Formula & Symmetry & Case & Theory & Result & observed \\
\hline
β-GeS2 & P21/c & on the r2SCAN+rVV10 structure & CAM-B3LYP & calculated minimum vertical gap between the valence and conduction bands 6.33 eV & - \\
Ba₂ZrSnO₆ & Fm3̄m, no. 225 & - & DFT-HSE06 & calculated minimum vertical gap between the valence and conduction bands 5.90 eV; calculated band gap with SOC 5.85 eV; calculated lowest direct energy gap with spin–orbit effects 5.90 eV & BaZr0.5Sn0.5O3 (alloy, Pm-3m): band gap = 4.2 eV (UV-vis diffuse reflectance at room temperature) \\
Cs2Na(CO3)F & C2 & - & DFT-HSE06 & calculated minimum vertical gap between the valence and conduction bands 5.48 eV & - \\
MnSbO₄ & P2₁/c, no. 14 & - & DFT-HSE06 & calculated minimum vertical gap between the valence and conduction bands 2.17 eV; calculated band gap with SOC 1.83 eV & - \\
RbLiPuO3 & P21/m & - & DFT-r2SCAN & calculated minimum vertical gap between the valence and conduction bands 0.95 eV; calculated band gap with SOC 0.69 eV & - \\
Sr₂ZnGe & P2₁/m, no. 11 & - & DFT-HSE06 & calculated minimum vertical gap between the valence and conduction bands 0.37 eV; calculated band gap with SOC 0.14 eV & - \\
KBiO3 & R-3 & - & DFT-HSE06 & calculated minimum vertical gap between the valence and conduction bands 2.82 eV; calculated band gap with SOC 2.72 eV & KBiO3 (phase not stated): band gap = 2.04 eV \\
TlInF₂ & P4mm, no. 99 & - & DFT-HSE06 & calculated minimum vertical gap between the valence and conduction bands 1.56 eV; calculated band gap with SOC 0.46 eV; calculated lowest direct energy gap with spin–orbit effects 1.22 eV & - \\
RuOCl₂ & Immm, no. 71 & - & HSE06+D3 & calculated minimum vertical gap between the valence and conduction bands 2.09 eV; crystal density 4.32 g/cm3; energy relative to competing phases -27 meV per atom & - \\
MgGeP₂ & P4̄m2, no. 115 & - & DFT-r2SCAN & calculated minimum vertical gap between the valence and conduction bands 0.59 eV & MgGeP2 (sphalerite, F-43m): band gap = 2.0 eV \\
Pb₃Ti₂O₇ & I4/mmm, no. 139 & - & DFT-HSE06 & calculated minimum vertical gap between the valence and conduction bands 3.10 eV & - \\
Li4WO5 & I4 & - & DFT-r2SCAN & calculated minimum vertical gap between the valence and conduction bands 3.81 eV & Li4WO5 (P-1): optical gap = 4.12 eV (powder, absorption onset in UV-Vis diffuse reflectance) \\